GaIrPdZr in I-4m2 by DFT-r2SCAN → distance between the nearest iridium and gallium atoms 2.79 Å, distance between the nearest zirconium and iridium atoms 2.79 Å, distance between the nearest zirconium and palladium atoms 2.79 Å
Zn3SeS2 in Cc, F on Se's site by DFT-HSE06 → (+1/−1) CTL above the VBM 2.35 eV, (+1/−1) CTL below the CBM 0.63 eV
Ga2RhRu in Fm-3m, spin-orbit: if heavy by isotropic Eliashberg theory in r2SCAN → isotropic Eliashberg T_c (r2SCAN, SOC-corrected where applicable) 0.0 K
CoNi7 in P-6m2 by r2SCAN+SOC → net spin magnetization 0.98 T
Ag3S8TiY3 in R-3m, n-type carriers by HSE06+SOC → S at carrier concentration 1e+18 cm⁻³ and T = 600 K -772 μV/K, S at carrier concentration 1e+19 cm⁻³ and T = 600 K -573 μV/K, S at carrier concentration 1e+20 cm⁻³ and T = 600 K -375 μV/K, S at carrier concentration 1e+21 cm⁻³ and T = 600 K -178 μV/K
pseudowollastonite-type BaGeO3 in C2/c, temperature: 300 K by DFT-r2SCAN → cubic anharmonic force as a percentage of the harmonic force at classical thermal displacements 17, percent of heat-carrying phonon scattering due to four-phonon processes 6, 100 × κ_C/(κ_P + κ_C) 11
Ba2NdMoO6 in C2/m by r2SCAN+U → conduction-band density-of-states effective mass 1.8 m₀, conduction-band effective DOS at room temperature 6.2e+19 cm⁻³, energy difference from the first conduction band to the next with the same spin 0.18 eV, hole effective mass 4.3 m₀, hole density-of-states effective mass 5.7 m₀, valence band effective density of states N_v at room temperature 3.5e+20 cm⁻³
IrLaO6Sr2 in C2/m by DFT-HSE06 → calculated VBM–CBM gap 1.44 eV
HgSeTeZn in Pmm2 by DFT-r2SCAN → G_H 18.63 GPa, E_Hill 49.72 GPa, ν_VRH 0.334, isotropic aggregate V_P 3.316 km s⁻¹, polycrystalline transverse sound velocity 1.655 km s⁻¹
CdCu4Ho(100) slab in F-43m, a half-occupied layer of Cu termination above Ho by DFT-r2SCAN → workfunction 3.69 eV
SrZn2N2 in P-3m1 by SOGGA11-X → calculated VBM–CBM gap 3.36 eV; vs observed: band gap = 1.6 eV (powder)
BiRbSTe in R3m by DFT-PBEsol (remark: without LO-TO splitting) → highest optical phonon frequency at Γ 205 cm⁻¹
Cu2Ga2STe3 in C2 by GW (G₀W₀@r2SCAN) → quasi-particle pole strength at the valence band top 0.73, renormalisation factor Z at the conduction-band minimum 0.78
InLiMg2Te4 in I-42m by r2SCAN+rVV10 → formation energy relative to the convex hull 3 meV atom⁻¹, cohesive energy of the solid 3.12 eV atom⁻¹, density 4.27 g/cm^3, E_form (SOC) -0.877 eV atom⁻¹
6H-CSi, biaxial ε_∥ = +2.4%, (0001) plane by DFT-r2SCAN → lowest optical phonon frequency at Γ (imaginary shown as negative) 146.8 cm⁻¹, directionally averaged lattice thermal conductivity κ_L at room temperature 243.2 W/(m·K), κ_lat ⊥ c at room temperature 271.2 W/(m·K), lattice thermal conductivity in the c direction at room temperature 186.9 W/(m·K), mean κ_lat of the monoisotopic crystal at room temperature 267.6 W/(m·K); vs observed: CSi (6H, P63mc): thermal conductivity = 4.9 W/(cm K) (single crystal, in the basal plane, 300 K, n-type, N impurity 1e17 per cm3, longitudinal heat flow); unstrained CSi (6H, P63mc): thermal conductivity = 4.9 W/(cm K) (298 K), thermal conductivity = 273 W/(m K) (single crystal, along c, 300 K, semi-insulating)
As3Ge3Ti10 in P-62m by DFT-r2SCAN → modulus of rigidity 64.3 GPa, modulus of elasticity 167 GPa, lateral contraction ratio ν 0.30, density 6.01 g/cm^3, bulk modulus 138 GPa, A_U 0.57
L12 AgPt3 by rev-vdW-DF2 (remark: doubtful) → mean Fermi velocity ⟨v_F⟩ 3.876 10⁵ m/s
BaCu6P2 in P4/mmm by DFT-r2SCAN → Ba 5d PDOS at E_F (states/eV/Ba atom) 0.21, Cu 3d PDOS at E_F (states/eV/Cu atom) 0.13, P 3p PDOS at E_F (states/eV/P atom) 0.43
Mn3N4W in Pmn21 by DFT-r2SCAN → density 6.63 g/cm^3, cohesive energy of the solid 5.23 eV atom⁻¹
half-Heusler GePtTi by DFT-r2SCAN → stiffness coefficient c11 227 GPa, stiffness coefficient c12 138 GPa, stiffness coefficient c44 88.7 GPa
Ag2SnSiTe4 in Fmm2 by r2SCAN+rVV10 → formation energy relative to the convex hull 71 meV atom⁻¹, cohesive energy of the solid 3.16 eV atom⁻¹, density 5.82 g/cm^3, E_form (SOC) -0.070 eV atom⁻¹
Rb6NpO6 in R-3 by DFT-HSE06 → calculated smallest direct gap 3.60 eV
AgAuTi2 in P4mm by DFT-r2SCAN → CIELAB lightness 82, a* coordinate in CIELAB color space -3, yellowness (b*) 11, CIELAB chroma C* 11
BaNb2O11P2 in R-3m, holes by r2SCAN+SOC → maximum PF/τ at room temperature 29 ×10¹⁰ W/(m K² s), maximum PF/τ at 600 K 35 ×10¹⁰ W/(m K² s), maximum PF/τ at 900 K 38 ×10¹⁰ W/(m K² s)
Ca3Ga3O14Si2Ta in P321 by DFT-PBEsol → lowest optical phonon frequency at Γ (imaginary shown as negative) 39.34 cm⁻¹, direction-averaged optical dielectric constant 3.553, isotropically averaged refractive index n(λ → ∞) 1.885, birefringence Δn (n_e − n_o) 0.082
FePt6Sc in P4/mmm by r2SCAN+SOC → magnetocrystalline anisotropy constant -2.16 MJ/m³, E_MAE -1.6 meV per magnetic atom, net spin magnetization 0.48 T
Cl6RaSn in R-3 by DFT-PBEsol → hole effective mass (harmonic mean over directions) 1.793 m₀
GaAs0.125P0.875/AlAs on GaAs(001) by HSE06+SOC → conduction-band offset (AlAs minus GaAs0.125P0.875) 0.0125 eV, valence-band offset (GaAs0.125P0.875 minus AlAs) 0.344 eV, calculated bandgap of GaAs0.125P0.875 1.61 eV, calculated bandgap of AlAs 1.97 eV
Li3Se4Ta in P-43m, fixed Li3VSe4 cell by DD-RSH-CAM → calculated minimum direct energy gap 4.898 eV
BeZn4SSe4 in R3m by DFT-PBEsol → V/N 20.6 Å³ per atom
As in P42/mnm by DFT (LDA) → V/N 19.4 Å³ per atom; vs observed: As (R-3m): volume = 21.53 Å³/atom (diffraction)
HgCd3Se4 in Pmn21, Se vacancy, site 2a at 0 0.83 0.13, in the growth that favours it most by r2SCAN+rVV10 with HSE06 band edges (remark: further charges may be stable) → E_f(q = +2, E_F = E_VBM) 0.41 eV, E_f(q = 0, E_F = E_VBM) 1.55 eV